Computed values

We ran SevenNet-l3i5 (machine-learned potential) on B1 HfN (+3% uniaxial strain along [001]) and found that its mean atomic volume is 12 Å³ per atom. Experimentally, unstrained HfN (Fm-3m) has a volume of 11.53 Å³/atom (diffraction).
We ran PW91 on VNbCP (R3m) and found that its average DOS within approximately ±0.2 eV of the Fermi level is 0.577 states/eV per atom and its ⟨vF⟩ is 3.500 10⁵ m/s.
We ran r2SCAN+D3 on YOI (P4/nmm) and found that its enthalpy of formation is -3.0 eV per atom.
When Mg₂AgAl intermetallic (I4/mmm) is calculated with DFT-r2SCAN, the magnetic moment is 0.0 Bohr magnetons per atom.
When lithium antimonide (Li₃Sb) (Fm-3m) is calculated with MACE-MPA-0 (machine-learned potential), the mean atomic volume is 18 Å³ per atom. As measured, it has a volume of 17.75 Å³/atom (diffraction).
When a neutral gallium vacancy defect in Li₃Ga₂ intermetallic (R-3m) (35-atom cell, Ga-rich) is calculated with PET-OMAD-S (machine-learned potential), the defect formation energy is 1.2 eV.
When HfZrCAs (P3m1) is calculated with SevenNet-l3i5 (machine-learned potential) (remark: doubtful: it relaxed to a cell whose proportions differ from the given one's by over 8%), the mean atomic volume is 16 Å³ per atom.
We ran DFT-r2SCAN on cesium sodium barium oxide (CsNa₃BaO₃) (Imm2) and found that its magnetic moment is 0.0 Bohr magnetons per atom.
When diamond cubic Si (Fd-3m) (at 4 GPa) is calculated with PBE0@PBE, the theoretical Eg^dir is 3.933 eV. Experiment gives Si (Fd-3m) at ambient pressure a smallest direct gap of 3.3 eV (298 K).
We ran DFT-r2SCAN on RhNbO4 (I41md) and found that its density ρ is 6.41 g cm⁻³ and its cohesion energy is 5.94 eV per atom.
When LaCuZnAsP (P3m1) is calculated with DFT-r2SCAN (remark: without LO-TO splitting), the maximum zone-center phonon frequency (no LO-TO splitting) is 305 cm-1.
We ran DFT-r2SCAN on D022 TiAl3 (I4/mmm) and found that its e-ph resistivity at 300 K (I ∥ ab) is 9.233 μΩ-cm, its electron-phonon mass enhancement parameter λ is 0.169 and its conduction-electron mean free path at 300 K is 16.05 nm. Experimentally, TiAl3 (I4/mmm) has a resistivity of 20 μΩ cm (film, approximate value).
When ZrO(C₄O₄) (Pm) is calculated with r2SCAN+rVV10, the enthalpy of formation is -1.4 eV per atom.
We ran PBE+D4 on beryllium telluride (BeTe) (F-43m) and found that its theoretical Eg^dir is 3.593 eV. Measurements on it find a smallest direct gap of 4.1 eV (298 K).
We ran DFT-PBEsol on BiAsO3 (Pna21) and found that its density ρ is 6.61 g cm⁻³.
We ran WC on AlB2-type ZrB₂ (P6/mmm) and found that its mean atomic volume is 10 Å³ per atom. Experimentally, it has a volume of 10.18 Å³/atom (diffraction).
When cesium yttrium cadmium telluride (CsYCd₃Te₅) (R3m) is calculated with DFT-r2SCAN, the density ρ is 5.34 g cm⁻³ and the cohesion energy is 2.93 eV per atom.
When Na₃Sn intermetallic (Pm-3m) is calculated with DFT-r2SCAN, the density ρ is 2.72 g cm⁻³, the cohesion energy is 1.72 eV per atom and the density of states at the Fermi level is 0.574 per eV per atom.
When tantalum zirconium carbide (TaZrC₂) (P-4m2) is calculated with DFT-r2SCAN, the mean atomic volume is 15 Å³ per atom.
When rubidium copper chloride (Rb₂CuCl₄) (Cmce) is calculated with DFT-r2SCAN, the density ρ is 3.12 g cm⁻³, the E_hull (compound itself excluded from the hull) is -15 meV/atom and the cohesion energy is 3.15 eV per atom.
When BP, doped with 10^18.2 cm⁻³ Be, grown at 1100 °C with anion share 0.45 is calculated with HSE (25% exact exchange, 33% in cubic BN) defect energies in mass action (remark: in holes, at the solubility limit), the common logarithm of the doping limit per cubic centimetre is 18.55.
We ran r2SCAN+rVV10 on cobalt vanadium oxide (CoVO₃) (R-3) and found that its magnetic moment is 0.0 Bohr magnetons per atom.
When ZnGeN₂ (I-42d) is calculated with r2SCAN+rVV10, the mean atomic volume is 11 Å³ per atom. Measurements on ZnGeN2 (Pna21) find a volume of 11.40 Å³/atom (diffraction).
We ran PBEsol+DMFT at 600 K with U = 10 eV on lanthanum bismuth manganese oxide (LaBiMn₂O₆) (R32) (u: 10.0, double counting: following, kelvin: 600) and found that its magnetic-ion share of the DMFT DOS at the gap edge where that share is smaller (0 if gapless or if a wide band sets the gap) is 0.0 %.